How well do first-principles methods describe hexagonal VSi2?

Thermal expansion at 300 K. Calculations give 8.3 10⁻⁶/K with a learned potential, quasi-harmonic to first order, on a structure that the potential relaxed and DFT didn't, 7.9 10⁻⁶/K with PBEsol, quasi-harmonic to first order and 7.656 10⁻⁶/K with GGA-PBEsol. In the lab it is 11.2 10⁻⁶/K (C40) and 11 10⁻⁶/K (hexagonal).

Poisson's ratio. Calculations give 0.169 with GGA-PBE, 0.168 with LDA, 0.229 with MACE-MPA-0 (machine-learned potential), 0.172 with GGA-PBEsol and 0.165 with r²SCAN. Experiment gives 0.158 (single crystal, Hill average of measured single-crystal elastic constants) and 0.167.

Debye temperature. Calculations give 779 K with RPBE, 839 K with HSE, 822 K with MS2, 791 K with rev-vdW-DF2, 846 K with revPBE+D3, 850 K with PBE0, 738 K with vdW-DF2, 800 K with vdW-DF-cx, 826 K with r²SCAN, 731 K with BLYP, 790 K with GGA-PBE, 782 K with revPBE, 819 K with LDA and 813.4 K with GGA-PBEsol. Measurements give 660 K (calorimetric, low-temperature specific heat), 560 K (calorimetric) and 665 K (calorimetric, low-temperature specific heat).

C11. Calculations give 399.5 GPa with r²SCAN, 366.3 GPa with GGA-PBE, 424.9 GPa with MACE-MPA-0 (machine-learned potential), 394.9 GPa with GGA-PBEsol and 345.9 GPa with PET-OMat-S (machine-learned potential). Measurements give 357.8 GPa (experimental value quoted from Chu et al. 1996).

Resistivity at 300 K. Calculations give 50.38 μΩ cm with r²SCAN and 47.62 μΩ cm with GGA-PBEsol. Experiment gives 67 μΩ cm, 66.5 μΩ cm (hexagonal) and 66 μΩ cm (hexagonal).

Heat capacity at 300 K. Calculations give 63.3 J/(K mol VSi2) with a learned potential, quasi-harmonic to first order, at constant pressure, without any electrons' part, on a structure that the potential relaxed and DFT didn't, 64.2 J/(K mol VSi2) with PBEsol, quasi-harmonic to first order, at constant pressure, with the electrons' part, if any and 63.9 J/(K mol VSi2) with GGA-PBEsol. Experiment gives 63.45 J/(mol K) (heat capacity, 298.15 K) and 15.379 cal/(mol K) (heat capacity, 298 K).

C13. Calculations give 78.2 GPa with r²SCAN, 74.52 GPa with GGA-PBE, 129.3 GPa with MACE-MPA-0 (machine-learned potential), 79.23 GPa with GGA-PBEsol and 87.3 GPa with PET-OMat-S (machine-learned potential). In the lab it is 68.1 GPa (experimental value quoted from Chu et al. 1996).

C44. Calculations give 120.7 GPa with PET-OMat-S (machine-learned potential), 140.1 GPa with GGA-PBEsol, 146 GPa with r²SCAN, 131.9 GPa with MACE-MPA-0 (machine-learned potential) and 134.3 GPa with GGA-PBE. In the lab it is 135.7 GPa (experimental value quoted from Chu et al. 1996).

Young's modulus. Calculations give 384 GPa with r2SCAN+rVV10, 365.7 GPa with MACE-MPA-0 (machine-learned potential), 379 GPa with r²SCAN, 384.3 GPa with LDA, 367 GPa with GGA-PBEsol, 347 GPa with GGA-PBE and 319.9 GPa with PET-OMat-S (machine-learned potential). Experiment gives 342.6 GPa (single crystal, Hill average of measured single-crystal elastic constants) and 331 GPa.

Bulk modulus. Calculations give 188 GPa with GGA-PBEsol, 172.3 GPa with PET-OMat-S (machine-learned potential), 191 GPa with r2SCAN+rVV10, 174.8 GPa with GGA-PBE, 224.8 GPa with MACE-MPA-0 (machine-learned potential), 188 GPa with r²SCAN and 193.1 GPa with LDA. Measurements give 167.2 GPa (single crystal, Hill average of measured single-crystal elastic constants).